Computed values

1. Br6 In2 Pb1 (#146): r²SCAN + SOC valence-band spin splitting 17 meV, spin-splitting energy ΔE (CB) 47 meV, spin-splitting coefficient α for conduction electrons 0.33 eV Å
2. Ag1 In4 Rh5 (#123): DFT (r2SCAN) real permittivity ε′ at 633 nm -2.2, absorptive part ε_2 of the complex permittivity for 633 nm light 17
3. S6 Ta1 Ti3 (#148): linear response in r²SCAN total EPC strength 0.91
4. TiPd3 (I4/mmm): PET-OMAD-S (machine-learned potential) formation enthalpy -0.65 eV/atom [experimental value: TiPd3 (P63/mmc): formation enthalpy -260 kJ/mol]
5. Ga1 O1 Zr3 (#63), (010)-oriented surface: DFT (r2SCAN) E_vac − E_F 3.51 eV
6. Cd3MgS2Te2 (R3m): DFT (r2SCAN) lowest q = 0 optical phonon frequency ν_opt (minus sign if imaginary) 25.48 1/cm
7. Co1 O6 V2 (#15): r²SCAN+U shifted to the HSE06 gap n (E ∥ c, λ = 589 nm) 2.17, refractive index n at 589 nm for polarisation normal to (100) 2.34, refractive index n_b at 589 nm 2.35
8. C1 Ge7 (#25), +2% biaxial strain in the (010) plane: GFN1-xTB (tight binding) mean atomic volume 21.7 A^3/atom
9. F1 O2 W1 (#15), at 300 K: r²SCAN+U lattice thermal conductivity along the a axis 11 W/(m K), κ_L along b 13 W/(m K), c-axis phonon thermal conductivity k_ph 13 W/(m K)
10. Ba3 Eu1 O9 Pa2 (#5): DFT (r2SCAN) calculated electronic band gap 0.08 eV
11. As1 K2 O8 P1 Sr2 (#38): HSE06+BSE exciton binding energy (lowest direct state) 1.474 eV, refractive index at 589 nm including excitonic effects 1.711
12. Ba1 Ge1 Sr1 (#62): HSE06 + SOC intrinsic σ/τ along the a axis at 300 K 0.00050 ×10¹⁸ per Ω m s, intrinsic σ/τ along the a axis at 600 K 0.045 ×10¹⁸ per Ω m s, intrinsic σ/τ along the a axis at 900 K 0.27 ×10¹⁸ per Ω m s, undoped electrical conductivity over relaxation time along the b axis at 300 K 0.0028 ×10¹⁸ per Ω m s, undoped electrical conductivity over relaxation time along the b axis at 600 K 0.22 ×10¹⁸ per Ω m s, undoped electrical conductivity over relaxation time along the b axis at 900 K 1.1 ×10¹⁸ per Ω m s